Computed values

crystal & symmetry & case & theory & remark & result & experimental value \\
\hline
F|Si4|H at +1.5% strain with 17×10¹² holes per cm² & - & - & Quantum ESPRESSO (PBE, charged gate) & - & Stark shift of the gap 27 meV; capacitance-equivalent thickness 1.78 nm & - \\
K$_{2}$CrF$_{6}$ (potassium hexafluorochromate(IV)) & Fm$\bar{3}$m & - & DFT-PBE & - & density 2.73 g/cm³; energy above competing phases -39 meV/atom; cohesive energy 4.17 eV/atom & - \\
InGaS$_{2}$ & I4/mcm & - & hybrid DFT (HSE06) & - & calculated band gap 0.43 eV & - \\
WTaC & R3m & - & SevenNet-l3i5 (machine-learned potential) & - & volume 13.5 Å³/atom & - \\
CdSi$_{2}$S$_{5}$ & C2 & - & HSEsol & - & calculated least direct gap 3.77 eV; density 3.13 g/cm³; energy above competing phases 99 meV/atom & - \\
TaRuN & P4/nmm & - & PET-OMAD-S (machine-learned potential) & without LO-TO splitting & highest zone-center phonon 588 cm-1 & - \\
PbCl$_{2}$ (lead(II) chloride) & Fm$\bar{3}$m & - & DFT-PBEsol & - & volume 27.6 Å³/atom & PbCl2 (Pnma): volume = 25.91 Å³/atom (diffraction) \\
Rb$_{2}$Al$_{2}$Se$_{3}$S & Cm & - & hybrid DFT (HSE06) & - & calculated least direct gap 3.94 eV & - \\
Sr2CrRuO6 & P-3m1 & - & DFT (r2SCAN) & - & largest atomic moment 2.06 μB; magnetisation 0.00 T & - \\
B$_{2}$NP & P3m1 & +1.5% biaxial strain in the (0001) plane, other dimensions held & DFT-PBEsol & - & electron effective mass 0.41 m_e & - \\
VS$_{2}$ (vanadium disulfide) & P$\bar{3}$m1 & 2D slab, 2 layers & PBE+D3(BJ) & - & cleavage energy 0.64 J/m2 & - \\
InScN$_{2}$ & R3m & - & PET-OMat-S (machine-learned potential) & - & volume 15.4 Å³/atom & - \\